DFT results

We ran r2SCAN+D4 on gamma-InSe (space group R3m) and found that its formation energy from the elements is -0.67 eV atom⁻¹. In the lab, it shows a formation enthalpy of -118 kJ/mol (at 298 K).
We ran r2SCAN+rVV10 with HSE06 band edges on Li on the Hg site in cinnabar-type HgTe (in the growth environment that most promotes this defect) (remark: further charges may be stable) and found that its defect formation energy ΔHD,q (q = +1, EF = EV) is 0.50 eV and its defect formation energy ΔHD,q (q = -1, EF = EV) is 0.63 eV.